SCBO (space group I4/mcm) by r2SCAN → atomic volume 12.3 Å³/atom; vs measured: volume 12.25 Å³/atom (diffraction)